Q: What does r²SCAN give for tetragonal intermetallic Hf3Fe2Ag (P4/mmm, No. 123)?
A: The log moment slope with log volume is 2.32 and the hydrostatic bulk modulus is 132 GPa.

Q: What does r²SCAN give for rhombohedral intermetallic W2MnFe3 (R-3m, No. 166)?
A: The field gradient Vzz (Fe) is -2.99 ×10²¹ V/m² and the field gradient's asymmetry (Fe) is 0.36.

Q: What does SevenNet-l3i5 (machine-learned potential) give for cubic Re (Pm-3n, No. 223)?
A: The volume is 15.3 Å³/atom.
When Re (P63/mmc) is measured, the volume is 14.71 Å³/atom (diffraction).

Q: What does r2SCAN+U give for rhombohedral Sr3CoInO6 (strontium cobalt indium oxide) (R-3c, No. 167)?
A: The strongest infrared line is 474 cm-1, the strongest infrared line's intensity is 1453 km/mol, the total infrared intensity is 6175 km/mol and the highest polar longitudinal frequency is 596 cm-1.

Q: What does r2SCAN+U+rVV10 give for MnIF (P21/c)?
A: The hole mass (along b) is 5.2 m_e, the hole mass (at 5° from c) is 5.8 m_e and the hole mass (at 5° from the normal to the bc plane) is 23 m_e.

Q: What does r²SCAN give for TiCrB4 (Immm)?
A: The elastic constant (C44) is 214 GPa, the elastic constant (C55) is 199 GPa and the elastic constant (C66) is 279 GPa.

Task: estimate the r²SCAN result for MnFe3S4 (P-43m).
Answer: energy above hull 98 meV/atom, cohesive energy 4.22 eV/atom and density 3.66 g/cm³

Task: estimate the r2SCAN+SOC result for monoclinic ordered Pt3Si0.5Ge1.5 (C2/m, No. 12) (+1.6% axial strain in the [100] direction).
Answer: density of states within about 0.2 eV of the Fermi level 0.368 states/eV per atom, energy relative to the unstrained cell 1.745 meV/atom and uniaxial stress, positive in tension 2.159 GPa

Task: estimate the r2SCAN+rVV10 result for monoclinic ordered Ba1.5Ca0.5Pt (C2/m, No. 12).
Answer: states at Fermi level with spin-orbit coupling 0.44 per eV per atom

Q: What does HSE give for the Si 2p3/2 photoelectron line of benitoite-type BaSi4O9?
A: The binding energy from the valence band top is 99.36 eV.

Task: estimate the r2SCAN+rVV10 result for monoclinic Co3PtSe8 (cobalt platinum selenide) (C2/m, No. 12).
Answer: states at the Fermi level per eV per atom of its element (Co 3d) 0.61, states at the Fermi level per eV per atom of its element (Pt 5d) 0.14 and states at the Fermi level per eV per atom of its element (Se 4p) 0.50

Q: What does optB88-vdW give for monoclinic LiCdInSe3 (lithium cadmium indium selenide) (Cm, No. 8) ((010) biaxial strain, ε = +1%)?
A: The calculated band gap is 0.96 eV.